DFT results

WC gives CuAl2-type In2Ag a volume of 22.3 Å³/atom. As measured, it has a volume of 22.17 Å³/atom (diffraction).
r2SCAN+rVV10 predicts that EuLaI4 (space group C2/c, monoclinic) has a volume dependence of the magnetic moment, ∂ln m/∂ln V of 0.12 and a K of 26.9 GPa.
PET-OMat-S (machine-learned potential) gives La3FeSb (space group P4mm) a bulk modulus B of 44 GPa.
r2SCAN+rVV10 gives the hexagonal Zn(0001)/trigonal ZrSe2(0001) interface (remark: this method failed a lab check: work of separation) a work of separation W_sep of 0.57 J m⁻².